When Nb (niobium) is calculated with DFT (PBEsol), the DOS within ~0.4 eV of E_F is 1.343 states/eV per atom. We ran PET-OMAD-S (machine-learned potential) on orthorhombic MgTe (magnesium telluride) (space group Cmc2₁) and found that its bulk modulus is 36 GPa. We ran DFT (PBEsol) on tetragonal TiCd (space group P4/nmm) ((001) plane strained biaxially by +3%) and found that its DOS within ~0.2 eV of E_F is 0.766 states/eV per atom, its average band velocity magnitude at E_F is 3.077 10⁵ m/s, its direction-averaged Drude plasma frequency is 3.965 eV, its ω_p (basal plane) is 3.976 eV, its Drude plasma frequency for light polarized along c is 3.943 eV and its ρ_0λ averaged over transport directions is 13.96 10⁻¹⁶ Ω m². We ran DFT (r2SCAN) on hexagonal La₅Pb₃C (space group P6₃/mcm) and found that its largest atomic magnetic moment is 0.14 μ_B, its saturation magnetic polarisation J_s is 0.05 T and its magnitude of the spin polarization at the Fermi level is 41 %. We ran r2SCAN+rVV10 on orthorhombic FeAlO₂(OH)₂ (space group Fdd2) and found that its theoretical electronic band gap is 1.57 eV. When Rb2PdI4 (space group P4/mmm) is calculated with hybrid DFT (HSE06), the theoretical lowest direct bandgap is 2.09 eV. When tetragonal La₃MnPO₃Te (space group P4/nmm) is calculated with DFT (r2SCAN), the formation enthalpy is -2.83 eV per atom. We ran PBEsol, of the electrons alone, at long wavelengths on NaSi2BO6 (space group P43) and found that its refraction index is 1.597 and its linear birefringence is 0.000. When trigonal AlB₂N₂P (space group P3m1) is calculated with DFT (r2SCAN), the length of lattice vector a is 2.988 angstrom, the lattice parameter c is 7.421 angstrom, the ρ_calc is 3.114 g/cm^3, the nearest-neighbor distance averaged over all atoms is 1.654 angstrom, the smallest first-neighbour distance of nitrogen is 1.523 angstrom and the d_max from N to its first coordination shell is 1.572 angstrom. We ran LAK on a (1 1 0)-oriented β-mercury sulfide surface (10.4 Å thick) (remark: doubtful: it includes the strain energy of another functional's geometry) and found that its surface energy per unit area is 0.28 J m⁻². We ran r2SCAN+U+rVV10 on rhombohedral CrMoCl₆ (space group R3̄) and found that its net magnetic moment μ is 0.75 μB/atom. We ran DFT (PBEsol) on half-Heusler HfPtGe and found that its single-crystal elastic constant C44 is 83.67 GPa, its ν_H is 0.324, its polycrystalline P-wave velocity is 4.419 km s⁻¹, its polycrystalline shear wave velocity is 2.254 km s⁻¹ and its elastic-constant Debye temperature T_D is 282.2 K. We ran PET-MAD-S 1.6 (machine-learned potential) on rhombohedral perovskite lanthanum aluminate (at 2 GPa) and found that its cell volume per atom is 10.7 Å³ per atom. In the lab, LaAlO3 (R-3c) at ambient pressure shows a volume of 10.85 Å³/atom (diffraction). We ran DFT (PBEsol) on breithauptite (NiSb) (space group P63/mmc) and found that its DOS within ~0.2 eV of E_F is 0.509 states/eV per atom, its average band velocity magnitude at E_F is 6.133 10⁵ m/s, its modulus of rigidity (Hill average) is 56.18 GPa, its VRH Young's modulus is 147.2 GPa, its single-crystal elastic constant C11 is 195.5 GPa and its single-crystal elastic constant C12 is 105.0 GPa. When monoclinic Na₂SnF₆ (sodium hexafluorostannate) (space group C2/m) (treated as non-magnetic) is calculated with r2SCAN+U, the formation enthalpy is -2.90 eV per atom. When rhombohedral K₃Au₃Sb₂ (space group R3̄m) (temperature: 600, doping: 19) is calculated with a constant relaxation time in r2SCAN with spin-orbit coupling, the Seebeck coefficient at 600 K and an electron concentration of 10¹⁹ cm⁻³ in the constant relaxation time approximation is -290 μV/K and the thermopower at 600 K for 10¹⁹ cm⁻³ hole doping within the constant scattering time approximation is 352 μV/K. When trigonal BaAlGeH (space group P3m1) ((0001) plane strained biaxially by +1%) is calculated with DFT (PBEsol), the polycrystalline shear wave velocity is 2.877 km s⁻¹ and the elastic-constant Debye temperature T_D is 342.1 K. We ran DFT (PBE) on monoclinic Sr₂LaBi₂F₁₃ (space group Cm) (treated as non-magnetic) and found that its ρ_calc is 5.82 g/cm^3 and its crystal binding energy relative to isolated atoms is 4.79 eV per atom. When rutile germanium dioxide (at 4 GPa) is calculated with PET-OMAD-S (machine-learned potential), the bulk modulus is 246 GPa. In the lab, GeO2 (rutile type, P42/mnm) at ambient pressure shows a bulk modulus of 250 GPa. When SrCaN (space group P3m1) is calculated with optB86b-vdW, the net magnetic moment μ is 0.00 μB/atom. When SrAl2Ge2 (space group P-3m1) (on the lattice of CaAl2Ge2) is calculated with DFT (PBEsol), the nearest-neighbor distance averaged over all atoms is 2.623 angstrom and the mean distance between the strontium site and the 6 closest atoms is 3.039 angstrom. We ran HSE06@PBE on 2H-zinc selenide and found that its theoretical electronic band gap is 2.43 eV. In experiments on it, the band gap is 2.8 eV (wurtzite, 300 K, direct). When tetragonal Zr₂Cu₂Ga (space group P4/mbm) is calculated with anisotropic Eliashberg theory in PBEsol, the anisotropic Eliashberg T_c is 0.4 K. When cubic MoSi (space group P2₁3) ((110) plane strained biaxially by +2.4%) is calculated with DFT (PBEsol), the DOS within ~0.2 eV of E_F is 0.730 states/eV per atom. We ran hybrid DFT (HSE06) on tetragonal Na₄TiS₄ (space group I4̄2m) and found that its net magnetic moment μ is 0.00 μB/atom. When Zr2TaC3 (space group I4/mmm) is calculated with DFT (PBEsol), the cell volume per atom is 12.1 Å³ per atom. We ran PET-OMat-S (machine-learned potential) on tetragonal NbRuRhAl (space group P4mm) and found that its lowest zone-center optical phonon frequency (negative if imaginary) is 125.2 cm⁻¹. When rhombohedral Mn₂CrI₇ (space group R3̄m) is calculated with r2SCAN+rVV10, the theoretical electronic band gap is 0.00 eV. When Fr2TaOF5 (space group Cmc21) is calculated with r2SCAN+rVV10, the ρ_calc is 6.61 g/cm^3 and the decomposition energy (negative if stable) is 9 meV per atom. When γ-lead orthovanadate is calculated with DFT (r2SCAN), the cell volume per atom is 14.5 Å³ per atom. In the lab, it shows a volume of 16.27 Å³/atom (diffraction). When normal spinel magnesium orthotitanate (space group Fd3̄m) is calculated with hybrid DFT (HSE06), the net magnetic moment μ is 0.00 μB/atom. We ran DFT (r2SCAN) on tetragonal Li₄Se (space group I4₁/amd) and found that its ρ_calc is 1.73 g/cm^3, its decomposition energy (negative if stable) is 117 meV per atom, its crystal binding energy relative to isolated atoms is 2.51 eV per atom and its total density of states (TDOS) at E_F is 0.14 per eV per atom.